DFT results

With r²SCAN, we obtain for an Oᵢ center in TiRhGe (Pnma, #62) a single-atom oxygen binding energy in the host of 2.09 eV, a relaxation volume Ω_rel of an interstitial oxygen atom of 8.4 Å³ and a change in total magnetic moment of the cell on adding one O atom of 0.00 Bohr magnetons. With r²SCAN, we obtain for Y3Pt4In2 (C2/m) a stiffness coefficient c46 of 7.3 GPa. With PBEsol, we obtain for RbAgHgS₂ (I4̄m2, #119) a stiffness matrix element C33 of 42.13 GPa, a stiffness matrix element C44 of 6.51 GPa, a ν (Hill average) of 0.337, a longitudinal sound velocity v_l (polycrystalline) of 2.721 km s⁻¹, a transverse acoustic velocity v_T in polycrystalline form of 1.350 km s⁻¹ and a Debye temperature from elastic wave velocities of 155.8 K. Calculations on MgHf2MnIr2Al2 (P-4m2) with r²SCAN yield a worst-axis ρ_0λ of 125 ×10⁻¹⁶ Ω m². With r²SCAN, we obtain for CrAu₁₄Sb (Amm2, #38) a density of states at the Fermi energy of 0.29 per eV per atom. Calculations on baddeleyite-type ScOF (T/K = 300) with r²SCAN yield a lattice heat conductivity of 8.0 W/mK, a k_L (no isotope scattering) of 8.0 W/mK, a lattice thermal conductivity κ_L for 100 nm grains of 6.5 W/mK, a phonon thermal diffusivity of 2.8 mm²/s, a C_V per unit volume of 2.83 MJ/(m³ K) and a mode-heat-capacity-weighted average anharmonic linewidth as a percentage of frequency of 1.9. Calculations on Cs3Cu2I5 (Pnma) with r²SCAN+rVV10 yield an electron DOS mass m_de of 0.33 m₀, an effective density of states in the conduction band at 300 K of 4.8e+18 cm⁻³, an energy distance from the lowest conduction band to the next of 0.44 eV, an effective mass of holes of 18 m₀, a density of states effective mass of holes of 9.5 m₀ and a VB effective density of states at 300 K of 7.4e+20 cm⁻³. Calculations on Dy2VO5 (P21/c) with r²SCAN+U yield a density ρ of 7.05 g/cm^3 and a formation energy with respect to competing phases of 41 meV/atom. Calculations on Ba2Zn3Ga2 (C2/m) with r²SCAN yield a shortest Zn–Zn distance of 2.50 angstrom, a shortest Zn–Ga bond length of 2.60 angstrom and a shortest Ba–Zn bond length of 3.51 angstrom. With r²SCAN+DMFT at 600 K with a fixed double counting, paramagnetic, we obtain for MnCo₂Ga₃ (P4/mmm, #123) a paramagnetic DMFT band gap of 0.0 eV, a maximum root-mean-square z component of the instantaneous local moment in DMFT of 3.11 Bohr magnetons and a long-time local moment from DMFT of 2.72 Bohr magnetons. With r²SCAN+rVV10, we obtain for Ge2(BF4)F3 (Pnma) a mean Ge Bader volume of 17.2 Å³, a mean B Bader volume of 1.0 Å³ and a mean F Bader volume of 14.1 Å³. With r²SCAN+U, with HSE06's ε∞, we obtain for K₃V₃O₈ (P3̄m1, #164) a static k value of 10.8. With r²SCAN+U, we obtain for K₄MnF₆ (R3̄c, #167) a hole eff. mass (ab plane) of 39 m₀ and a hole eff. mass (c direction) of 27 m₀. Calculations on a (011̄5)-oriented 3R-CuInO₂ surface (terminated by a half layer of Cu, with InO₂ beneath, from the bulk band edges) with HSE06 yield a surface electron affinity (EA) of 3.71 eV. Calculations on amorphous Ge₃₅Sb₃₅Se₃₀ with r²SCAN+rVV10 (remark: a learned potential made the glass; this method failed its lab check; its conductivities tend to be low) yield a k_AF (T = 100 K) of 0.164 W/mK, a k_AF (T = 150 K) of 0.173 W/mK, a k_AF (T = 200 K) of 0.176 W/mK, a k_AF (T = 250 K) of 0.178 W/mK, a k_AF (T = 400 K) of 0.180 W/mK and a k_AF (T = 500 K) of 0.181 W/mK. With HSE12, we obtain for MgIn2SiN4 (I-42m) (+2.4% biaxial strain in the (001) plane) a calculated band-gap energy of 2.70 eV. With r²SCAN, we obtain for Sc6MgPd5 (Immm) a width of the hyperbolic region of 0.00 eV and an average interband contribution to Im(ε) in the 800–2500 nm range of 27. Calculations on CdGeO3 ilmenite (R-3) with HSE06 yield a volume of 11.3 Å³ per atom. Experimentally, CdGeO3 (C2/c) has a volume of 12.98 Å³/atom (diffraction). Calculations on ScMoGe (Pnma, #62) with r²SCAN yield a reflectivity at 450 nm of 52 %, a reflectivity at 550 nm of 51 %, a reflectivity at 633 nm of 52 % and a reflectivity at 650 nm of 52 %. With HSE06, we obtain for NiCu₂ (I4/mmm, #139) (-2.4% strain along the [110] axis, no transverse cell relaxation) a lowest q = 0 optical phonon frequency ν_opt (minus sign if imaginary) of 148.6 cm-1. With MS0, we obtain for Li₂CdPbO₄ (Imma, #74) (ordered, space group Imma, 46% unlike pairs) (remark: doubtful: it includes the strain energy of another functional's geometry) a heat of formation of -1.37 eV per atom. Calculations on electrons in Li4(BH4)(NH2)3 (I213) with r²SCAN + spin-orbit coupling yield a max. power factor/τ (T = 300 K) of 3.2 ×10¹⁰ W/(m K² s), a max. power factor/τ (T = 600 K) of 8.5 ×10¹⁰ W/(m K² s) and a max. power factor/τ (T = 900 K) of 14 ×10¹⁰ W/(m K² s). With r²SCAN, we obtain for GeTe (P63/mmc) a near-Fermi-level density of states (DOS, window half-width ≈ 0.2 eV) of 0.172 states/eV per atom, a ⟨v_F⟩ of 5.919 10⁵ m/s, a modulus of rigidity (Hill average) of 30.71 GPa, a Hill-averaged Young's modulus of 76.31 GPa, a stiffness matrix element C11 of 73.73 GPa and a stiffness matrix element C12 of 28.96 GPa. In the lab, GeTe (R3m) shows a shear modulus of 23.4 GPa (ultrasonic pulse-echo time of flight) and a Young's modulus of 50.9 GPa (resonant ultrasound spectroscopy at room temperature). With Boltzmann equation in r²SCAN, we obtain for Al7BN8 (Cm) a ratio of κ_L in the most conductive direction to that in the least conductive at 300 K (Boltzmann transport, r²SCAN) of 1.23, a 300 K lattice thermal conductivity (LTC) in the lowest-κ direction from r2SCAN Boltzmann transport calculations of 47.08 W/mK, a mean phonon Γ/ω at 300 K (r2SCAN BTE) of 0.60 % and a r²SCAN-calculated mean κ_ph at 300 K of 50.9 W/mK.